According to DFT (r2SCAN), tetragonal Ga₃PdIr₂ in P4/mmm has a mean Bader basin volume (Ir) of 18.0 Å³, a mean Bader basin volume (Pd) of 16.7 Å³ and a mean Bader basin volume (Ga) of 10.7 Å³.
At the DFT (r2SCAN) level, orthorhombic Zr₂Te in Pnma shows a shear modulus of 52.9 GPa, a Young's modulus of 137 GPa, a Poisson ratio of 0.29, a density of 7.45 g/cm³, a hydrostatic bulk modulus of 111 GPa and a universal anisotropy index of 0.34.
According to DFT (r2SCAN), Na substituting for Zr (8-fold site) in Zr3GeO8 in I-42m (1 in 6) has a net spin moment of the cell of 3 μB and a largest spin moment on one atom of 0.596 μB.
According to r2SCAN + SOC, n-type conduction in hexagonal erbium trihydride (remark: The undoped crystal's own electrons and holes change the coefficient by 10 μV/K or more up to 10¹⁹ per cm³ at 300 K, up to 10²⁰ at 600 K and up to 10²⁰ at 900 K, and the second set's often at heavier doping and lower temperature too. Those values, of which some even have their sign reversed, hang on the gap, and on giving electrons and holes the same relaxation time. r2SCAN can close a real gap. In the DFT code and without spin-orbit coupling, HSE06 gives these bands a gap of 0.15 eV) has a Seebeck coefficient at 600 K (doping 1e+18 per cm³) of 7 μV/K, a Seebeck coefficient at 600 K (doping 1e+19 per cm³) of -9 μV/K and a Seebeck coefficient at 600 K (doping 1e+20 per cm³) of -84 μV/K.
According to DFT (r2SCAN), rhombohedral CaRb₂P₂O₆ in R3̄m has an energy above hull of 0.0 meV/atom, a cohesive energy of 5.14 eV/atom and a density of 3.58 g/cm³.
According to hybrid DFT (HSE06), scheelite-type zirconium germanate has an elastic constant C33 of 322 GPa, an elastic constant C44 of 79.7 GPa and an elastic constant C66 of 110 GPa.
According to DFT (r2SCAN), Ba2Ga3Al6 in P-62m has a field gradient Vzz (Ba) of 0.33 ×10²¹ V/m², a field gradient's asymmetry (Ba) of 0.00, a quadrupole coupling size (Ba) of 1.90 MHz, a highest NQR line (Ba) of 0.949 MHz, a field gradient Vzz (Ga) of -1.10 ×10²¹ V/m² and a field gradient's asymmetry (Ga) of 0.56.
According to HSE06 + SOC, n-type conduction in monoclinic Zn₂TeS in Cm has a highest power factor over relaxation time (300 K) of 1.6 ×10¹⁰ W/(m K² s), a highest power factor over relaxation time (600 K) of 5.3 ×10¹⁰ W/(m K² s) and a highest power factor over relaxation time (900 K) of 13 ×10¹⁰ W/(m K² s).
According to DFT (r2SCAN), tetragonal In₃Pt₁₂Rh in P4/mmm has a mean Bader charge (Rh) of 0.34 e, a mean Bader charge (Pt) of -0.32 e and a mean Bader charge (In) of 1.15 e.
According to r2SCAN+U, EuGdCuO4 in I4mm has a largest atomic moment of 6.84 μB, a magnetisation of 0.00 T and a lead of parallel spins over the best other order of -58 meV per magnetic atom.
At the hybrid DFT (HSE06) level, tetragonal Al₃Co₂Cu in P4/mmm shows a lowest optical phonon at the zone centre (negative if imaginary) of 129.5 cm⁻¹.
According to DFT (r2SCAN), Ca2Pd5Au5 in Pmmm has a plasma frequency of 4.23 eV, a rms Fermi velocity of 6.13 ×10⁵ m/s, a resistivity times mean free path of 18.4 ×10⁻¹⁶ Ω m², a lowest plasma frequency of 3.54 eV, a highest plasma frequency of 5.28 eV and a resistivity times mean free path along best axis of 14.1 ×10⁻¹⁶ Ω m².
At the r2SCAN+rVV10 level, monoclinic Sn₅Se₄ in P2₁/c (remark: without LO-TO splitting) shows a top optical phonon of 202 cm⁻¹.
At the DFT (r2SCAN) level, MnRu5Al6 in Cmmm shows a resistivity times mean free path along worst axis of 19.6 ×10⁻¹⁶ Ω m².
At the DFT (r2SCAN) level, orthorhombic InAgNi in Cmcm shows a field gradient Vzz (In) of -6.11 ×10²¹ V/m², a field gradient's asymmetry (In) of 0.39, a quadrupole coupling size (In) of 114 MHz and a highest NQR line (In) of 18.8 MHz.
According to hybrid DFT (HSE06), chromium replacing antimony (Cr_Sb) in cubic AgK₂Sb₃O₉ in Pn3̄ has a transition level above valence band (0/-1) of 0.91 eV, a transition level below conduction band (0/-1) of 2.00 eV, a transition level above valence band (-1/-2) of 2.25 eV and a transition level below conduction band (-1/-2) of 0.67 eV.
At the r2SCAN+rVV10 level, monoclinic Ag₂TeS₃ in Cc shows a largest acousto-optic figure of merit for longitudinal sound of 1700.03 10⁻¹⁵ s³/kg, a largest Brillouin figure n⁷p²/ρv of 25437.1 10⁻⁹ m² s/kg, a change of the mean refractive index with pressure of 179.32 10⁻³ per GPa and a largest stress-optic coefficient of 95.3 per TPa.
According to r2SCAN+rVV10, orthorhombic Ag₂RbAsSe₄ in I222 has a distance to the next valence band of 1.14 eV.
At the hybrid DFT (HSE06) level, orthorhombic Bi₃Hf in Cmcm shows a bulk modulus of 62 GPa.
At the r2SCAN+U level, orthorhombic V₂O₃F in Amm2 shows a net moment of 0.5 μB per atom.
According to DFT (PBEsol), the neutral palladium vacancy (V_Pd) in triclinic Sn₃PdBa₃ in P1̄ (28-atom cell) has a density of states within about 0.4 eV of the Fermi level of 0.611 states/eV per atom.
According to hybrid DFT (HSE06), monoclinic CoGeSe in P2₁ has a calculated band gap of 0.8 eV.
At the DFT (r2SCAN) level, MgCo in P4/nmm shows a volume of 15 Å³ per atom. In the lab, MgCo (Fd-3m) shows a volume of 15.57 Å³/atom (diffraction).
At the DFT (r2SCAN) level, orthorhombic LiRbO in Pnma shows an electronic permittivity by r2SCAN of 2.94.
According to DFT (r2SCAN), SrTeO4 in Pbcn (at 300 K) has a median free path (heat carriers) of 20 nm, a median speed (heat carriers) of 2.1 km/s and a median lifetime (heat carriers) of 9.9 ps.
According to HSE06 + SOC, holes in BaZnAs2O7 in P21/c (remark: The holes are so heavy that they may hop rather than move in bands, which the calculation assumes) has a highest power factor over relaxation time (300 K) of 4.3 ×10¹⁰ W/(m K² s), a highest power factor over relaxation time (600 K) of 5.4 ×10¹⁰ W/(m K² s) and a highest power factor over relaxation time (900 K) of 5.6 ×10¹⁰ W/(m K² s).
At the r2SCAN+rVV10 level, a platinum digermanide (110)/lanthanum copper oxyselenide (100) stack (remark: this method failed a lab check: work of separation) shows a work of separation of 0.968 J/m².
At the DFT (r2SCAN) level, Li2MnGeSe4 in I-42m (spins parallel) shows a largest spin moment on one atom of 4.320 μB.
According to DFT (r2SCAN), Ca5Ge2As in I4/mcm has a field gradient Vzz (Ge) of 13.2 ×10²¹ V/m², a field gradient's asymmetry (Ge) of 0.28, a quadrupole coupling size (Ge) of 62.6 MHz, a highest NQR line (Ge) of 10.4 MHz and a field gradient Vzz (As) of 1.56 ×10²¹ V/m².
At the PET-OMat-S (machine-learned potential) level, trigonal Cd₃MgS₄ in P3m1 shows a lowest optical phonon at the zone centre (negative if imaginary) of 37.08 cm⁻¹.
At the DFT (r2SCAN) level, tetragonal Zr₈Ge₇WO₃₂ in I4̄ shows a bulk modulus of 226 GPa.
According to r2SCAN+U and HSE06, monoclinic TaMnLaSrO₆ in Pc (remark: signs depend on the cell's orientation) has a piezoelectric stress coefficient (e11) of -0.29 C/m², a piezoelectric stress coefficient (e12) of -0.04 C/m², a piezoelectric stress coefficient (e13) of -0.08 C/m², a piezoelectric stress coefficient (e15) of 0.18 C/m², a piezoelectric stress coefficient (e24) of -0.33 C/m² and a piezoelectric stress coefficient (e26) of -0.16 C/m².